First-principles data

HSE run on Co3(PO4)2(OH)2 (P-1) finished: E_g (HSE06) = 2.01 eV
HSE run on thallium lead selenide Tl2Pb3Se4 (P-3m1) finished: E_g (HSE06) = 0.64 eV
HSE run on silver chromium sulfide Ag4Cr5S10 (C2/m) finished: E_g (HSE06) = 0.00 eV
HSE run on sodium copper manganese oxide NaCuMn2O6 (Cm) finished: E_g (HSE06) = 2.87 eV
HSE run on scheelite-type PbWO4 (I41/a) finished: E_g (HSE06) = 4.43 eV [expt.: optical gap = 3.8 eV (Urbach fit of room-temperature absorption edge)]
HSE run on manganese iron tungsten oxide Mn3Fe3W2O12 (P1) finished: E_g (HSE06) = 1.96 eV
HSE run on tungsten trichloride (R-3) finished: E_g (HSE06) = 3.28 eV
HSE run on chromium vanadium oxide CrVO3 (R-3) finished: E_g (HSE06) = 2.75 eV
HSE run on V2OSe2 (I4/mmm) finished: E_g (HSE06) = 0.64 eV
HSE run on barium monoferrite (Cmc21) finished: E_g (HSE06) = 4.65 eV
HSE run on K2CoVO4(OH) (Ama2) finished: E_g (HSE06) = 4.03 eV
HSE run on NiFeO(PO4) (C2/c) finished: E_g (HSE06) = 3.12 eV